DFT results

| formula | symmetry | system | functional | calculated band gap [eV] | lab value |
|---|---|---|---|---|---|
| ordered Mg0.5Zn0.5Te | P-4m2 | - | HSE06 | 2.55 | - |
| ScRbS2 | R3m | - | HSE06 | 2.92 | - |
| Cd2BiNaF8 | I4/mmm | - | HSE06 | 5.62 | - |
| Rh2NiTe4 | C2/m | - | HSE06 | 0.00 | - |
| PtPd15Ni4 | P4/mmm | - | HSE06 | 0.00 | - |
| Sn3Ca9O2 | P-3m1 | - | HSE06 | 0.53 | - |
| MnCoNiIn | F-43m | - | r²SCAN | 0.00 | - |
| GaCu2AgS4 | Fmm2 | - | GGA-PBEsol | 0.00 | - |
| ordered Na0.25Li0.75O | C2/m | - | evGW@r²SCAN | 7.04 | - |
| AlGaSc3 | Cmcm | - | r²SCAN | 0.00 | - |
| Ta2Se | P4/nmm | (001) biaxial strain, ε = +2% | HSE06+D3(BJ) | 0.00 | unstrained Ta2Se (P4/nmm): band gap = 0 eV (a metal, no gap) |
| magnesium metasilicate | C2/m | (001) biaxial strain, ε = +1.6% | GGA-PBEsol | 4.27 | unstrained MgSiO3 (enstatite, Pbca): band gap = 8.8 eV (300 K, normal-incidence specular reflectance) |
| ZnCd5STe5 | P3m1 | - | HSE06 | 1.16 | - |
| TaRh3 | R-3m | (0001) surface, 11.0 Å film | HSE06 | 0.00 | - |
| chalcostibite copper antimony disulfide | - | -3.6% strain along [010], no Poisson relaxation | HSE06 | 1.64 | unstrained CuSbS2 (Pnma): band gap = 1.5 eV (approximate) |
| Al7Ag5Ba | Imm2 | - | r²SCAN | 0.00 | - |
| RhNiTa | C2 | - | vdW-DF2 | 0.00 | - |
| kesterite SnBeCu2Se4 | - | - | HSE06 | 1.20 | - |
| Sn4Ag3PdLa2 | P-4m2 | - | r²SCAN | 0.00 | - |
| FeAgP2O7 | P2_1/c | - | HSE06 | 3.42 | - |
| PtSn2S4Se2 | P3m1 | using the Ti2PtS4Se2 cell parameters | HSEsol | 0.94 | - |
| GaFeMn4 | C2/m | - | r²SCAN | 0.00 | - |
| SnTiO4 | Cm | - | GW (G0W0 from r²SCAN) | 3.98 | - |
| WTa2Si6 | C222 | - | optB88-vdW | 0.00 | - |